First-principles data

| Crystal | Symmetry | System | Functional | Result | observed |
|---|---|---|---|---|---|
| KMoAsO₆ | No. 149 | - | r2SCAN with independent particles and HSE06's gap | IPA optical dielectric constant 4.08; V_d 14.6; difference in optical absorption threshold between polarizations 0.31 eV; theoretical maximum solar cell efficiency for a film 500 nm thick 2.3 %; optical absorption coefficient α at 589 nm 0.00 per μm | - |
| B2 RuSi | - | (110) surface plane | learned potential, on a structure that it relaxed and DFT didn't | adsorption energy of atomic nitrogen with the structure optimized and evaluated by a machine-learning potential 0.33 eV; adsorption energy of atomic oxygen with the structure optimized and evaluated by a machine-learning potential -0.07 eV; E_ads(N) − E_ads(O) (MLIP relaxation and energies) 0.40 eV | - |
| wurtzite-stannite Cu₂CdSiS₄ | - | - | r2SCAN, of the electrons alone, at long wavelengths | n_max − n_min 0.069; refraction index 2.600 | - |
| SrHgO2 | R-3m | - | DFT-HSE06 | E_f -1.72 eV/atom | - |
| LiFeS2 | P1 | - | DFT-r2SCAN | net magnetization 0.00 μB per atom | - |
| Sr2NbO4 | P4/mmm | - | r2SCAN+rVV10 | atomic volume 14.6 Å^3/atom | - |
| antifluorite Li₂Te | No. 225 | P = 3 GPa | PBEsol+D3(BJ) | atomic volume 19.5 Å^3/atom | Li2Te (Fm-3m) at ambient pressure: volume = 22.93 Å³/atom (diffraction) |
| Cs₂Cr₃ThO₁₂ | No. 146 | - | DFT-r2SCAN | density ρ 4.51 g/cc; energy above the convex hull of competing phases -6 meV atom⁻¹; E_coh 5.22 eV/atom | - |